DFT results

LDA predicts that MnB (space group Cmcm, #63) ((001) biaxial strain, ε∥ = +3%, ε⊥ = 0) has a net magnetic moment μ of 0.82 Bohr magnetons per atom. In the lab, unstrained MnB (Cmcm) shows a saturation moment per atom of 0.77 μB (10 K, vibrating-sample magnetometry).

r2SCAN predicts that Co₃Ni₂ (space group P4/mmm, #123) (biaxially strained by +0.75% in the (110) plane) has a net magnetic moment μ of 1.37 Bohr magnetons per atom. When unstrained Co0.6Ni0.4 (alloy, Fm-3m) is measured, the saturation moment per atom is 1.33 μB.

r2SCAN predicts that Fe₁₁Si₅ (space group Pm-3m, #221) has a net magnetic moment μ of 0.99 Bohr magnetons per atom.

PBEsol predicts that Cu₂MnGeS₄ (space group I-4, #82) has a net magnetic moment μ of 0.00 Bohr magnetons per atom.